{"formula": "Sc2O3", "sg": "R-3", "xc": "DFT (r2SCAN)", "lowest ω_opt(Γ) (< 0 if imaginary) [1/cm]": 195.0, "average linear thermal expansion coefficient at 300 K [×10⁻⁶ K⁻¹]": 5.630, "Gruneisen gamma at 300 K": 0.971, "isobaric heat capacity at 300 K [J/(mol K)]": 95.35, "standard entropy at 298.15 K [J/(mol K)]": 80.40, "observed": "Sc2O3 (Ia-3): linear thermal expansion coefficient = 7.7 10⁻⁶/K (293 to 2073 K), heat capacity = 22.52 cal/(mol K) (298 K), standard entropy = 77 J/(mol K) (298.15 K, evaluated compilation)"}
{"formula": "Ba1 Be2 N2", "sg": "I4/mcm", "xc": "DFT (r2SCAN)", "lowest ω_opt(Γ) (< 0 if imaginary) [1/cm]": 88.88, "average linear thermal expansion coefficient at 300 K [×10⁻⁶ K⁻¹]": 8.634, "linear thermal expansion coefficient parallel to the c axis at 300 K [×10⁻⁶ K⁻¹]": 26.68, "Gruneisen gamma at 300 K": 1.272, "isobaric heat capacity at 300 K [J/(mol K)]": 81.00, "standard entropy at 298.15 K [J/(mol K)]": 85.00}
{"formula": "fluorite-type Al₂Cu", "xc": "DFT (r2SCAN)", "lowest ω_opt(Γ) (< 0 if imaginary) [1/cm]": 268.7, "average linear thermal expansion coefficient at 300 K [×10⁻⁶ K⁻¹]": 11.31, "Gruneisen gamma at 300 K": 1.513, "isobaric heat capacity at 300 K [J/(mol K)]": 68.64, "standard entropy at 298.15 K [J/(mol K)]": 75.00, "observed": "Al2Cu (I4/mcm): linear thermal expansion coefficient = 16.1 10⁻⁶/K, heat capacity = 73.56 J/(mol K) (290 to 373 K, mean over 17-100 C)"}
{"formula": "WSi", "sg": "P4/nmm", "xc": "PET-OMAD-S (machine-learned potential)", "lowest ω_opt(Γ) (< 0 if imaginary) [1/cm]": 161.7, "average linear thermal expansion coefficient at 300 K [×10⁻⁶ K⁻¹]": 6.744, "linear thermal expansivity normal to the c-axis at 300 K [×10⁻⁶ K⁻¹]": 7.031, "linear thermal expansion coefficient parallel to the c axis at 300 K [×10⁻⁶ K⁻¹]": 6.170, "Gruneisen gamma at 300 K": 1.778, "isobaric heat capacity at 300 K [J/(mol K)]": 44.80}
{"formula": "Al2 Nb1 Ti1", "sg": "P4/mmm", "xc": "PET-OMAD-S (machine-learned potential)", "lowest ω_opt(Γ) (< 0 if imaginary) [1/cm]": 231.5, "average linear thermal expansion coefficient at 300 K [×10⁻⁶ K⁻¹]": 6.857, "Gruneisen gamma at 300 K": 1.046, "isobaric heat capacity at 300 K [J/(mol K)]": 90.52, "standard entropy at 298.15 K [J/(mol K)]": 102.24}
{"formula": "Hf1 Pt1 Si1", "sg": "P6̄2m", "xc": "PET-OMAD-S (machine-learned potential)", "lowest ω_opt(Γ) (< 0 if imaginary) [1/cm]": 65.82, "average linear thermal expansion coefficient at 300 K [×10⁻⁶ K⁻¹]": 8.653, "Gruneisen gamma at 300 K": 1.964, "isobaric heat capacity at 300 K [J/(mol K)]": 70.05, "standard entropy at 298.15 K [J/(mol K)]": 102.66}
{"formula": "MgPt3O6", "sg": "Cmmm", "xc": "PET-OMAD-S (machine-learned potential)", "lowest ω_opt(Γ) (< 0 if imaginary) [1/cm]": 130.4, "average linear thermal expansion coefficient at 300 K [×10⁻⁶ K⁻¹]": 5.561, "Gruneisen gamma at 300 K": 1.269, "isobaric heat capacity at 300 K [J/(mol K)]": 182.3, "standard entropy at 298.15 K [J/(mol K)]": 172.9}
{"formula": "Hf1 N2 O1 Ti1", "sg": "I4mm", "xc": "DFT (r2SCAN)", "lowest ω_opt(Γ) (< 0 if imaginary) [1/cm]": 179.9, "average linear thermal expansion coefficient at 300 K [×10⁻⁶ K⁻¹]": 1.453, "Gruneisen gamma at 300 K": 0.391, "isobaric heat capacity at 300 K [J/(mol K)]": 90.80, "standard entropy at 298.15 K [J/(mol K)]": 91.85}
{"formula": "Be1 Cu1 Ga1 Se3", "sg": "Cm", "xc": "PET-OMAD-S (machine-learned potential)", "lowest ω_opt(Γ) (< 0 if imaginary) [1/cm]": 66.88, "average linear thermal expansion coefficient at 300 K [×10⁻⁶ K⁻¹]": 7.842, "Gruneisen gamma at 300 K": 0.868, "isobaric heat capacity at 300 K [J/(mol K)]": 135.60, "standard entropy at 298.15 K [J/(mol K)]": 191.28}
{"formula": "K4CdAs2", "sg": "R-3m", "xc": "DFT-PBEsol", "lowest ω_opt(Γ) (< 0 if imaginary) [1/cm]": 37.08, "average linear thermal expansion coefficient at 300 K [×10⁻⁶ K⁻¹]": 27.02, "linear thermal expansivity normal to the c-axis at 300 K [×10⁻⁶ K⁻¹]": 35.44, "linear thermal expansion coefficient parallel to the c axis at 300 K [×10⁻⁶ K⁻¹]": 10.18, "Gruneisen gamma at 300 K": 1.193, "isobaric heat capacity at 300 K [J/(mol K)]": 175.49}
{"formula": "Hf1 O3 Sn1", "sg": "R3m", "xc": "DFT-PBEsol", "lowest ω_opt(Γ) (< 0 if imaginary) [1/cm]": 120.3, "mean clamped-ion dielectric constant": 5.843, "Gruneisen gamma at 300 K": 0.258, "isobaric heat capacity at 300 K [J/(mol K)]": 103.20, "standard entropy at 298.15 K [J/(mol K)]": 128.95, "directionally averaged long-wavelength refractive index": 2.417}
{"formula": "LuTe", "sg": "P-6m2", "xc": "DFT (r2SCAN)", "lowest ω_opt(Γ) (< 0 if imaginary) [1/cm]": 131.8, "average linear thermal expansion coefficient at 300 K [×10⁻⁶ K⁻¹]": 12.44, "linear thermal expansivity normal to the c-axis at 300 K [×10⁻⁶ K⁻¹]": 12.42, "linear thermal expansion coefficient parallel to the c axis at 300 K [×10⁻⁶ K⁻¹]": 12.48, "Gruneisen gamma at 300 K": 1.658, "isobaric heat capacity at 300 K [J/(mol K)]": 51.06}